Task: estimate the r²SCAN+rVV10 result for CsKCd2F6 (Pmc21).
Answer: volume 16.9 Å³/atom

Task: estimate the r²SCAN+D4 result for YTeBr (P21/m).
Answer: volume 35.8 Å³/atom

Task: estimate the DFT (r2SCAN) result for KAu4Ga4 (I422).
Answer: volume 21.3 Å³/atom

Q: What does r²SCAN+U give for Mn7O6F2 (Cm)?
A: The volume is 14.5 Å³/atom.

Task: estimate the DFT (PBEsol) result for MgAgSb (F-43m).
Answer: volume 22.6 Å³/atom
In experiments on MgAgSb (I-4c2), the volume is 22.27 Å³/atom (diffraction).

Q: What does r²SCAN+rVV10 give for Ba(OH)F·H2O (Pmm2)?
A: The volume is 9.9 Å³/atom.

Q: What does RPBE give for B11 ZrAg (P4/nmm)?
A: The volume is 20.9 Å³/atom.
In experiments on ZrAg (P4/nmm), the volume is 19.85 Å³/atom (diffraction).

Q: What does DFT (LDA) give for MgGeN2 (P3m1) (biaxially strained by -0.8% in the (0001) plane)?
A: The volume is 11.7 Å³/atom.

Q: What does DFT (r2SCAN) give for SiBPO6 (P212121)?
A: The volume is 11.6 Å³/atom.

Q: What does DFT (r2SCAN) give for Tm3AlS6 (R-3)?
A: The volume is 22.9 Å³/atom.

Q: What does r²SCAN+U give for KNi4O8 (P2/m)?
A: The volume is 13.6 Å³/atom.

Task: estimate the DFT (PBE) result for YIrB (P42/mmc).
Answer: volume 17.5 Å³/atom

Task: estimate the DFT (PBEsol) result for ZnSe (-2.4% strain applied along the [001] axis).
Answer: volume 22.2 Å³/atom
In experiments on unstrained ZnSe (F-43m), the volume is 22.55 Å³/atom (diffraction).

Q: What does DFT (PBEsol) give for PbSO4 (I41/a)?
A: The volume is 13.1 Å³/atom.

Task: estimate the DFT (PBEsol) result for rock-salt PbSe (Fm-3m).
Answer: volume 28.5 Å³/atom
In experiments on it, the volume is 28.45 Å³/atom (120 K, diffraction).

Q: What does DFT (PBE) give for LiCu2P2 (I4/mmm)?
A: The volume is 14.5 Å³/atom.
In experiments on it, the volume is 14.43 Å³/atom (diffraction).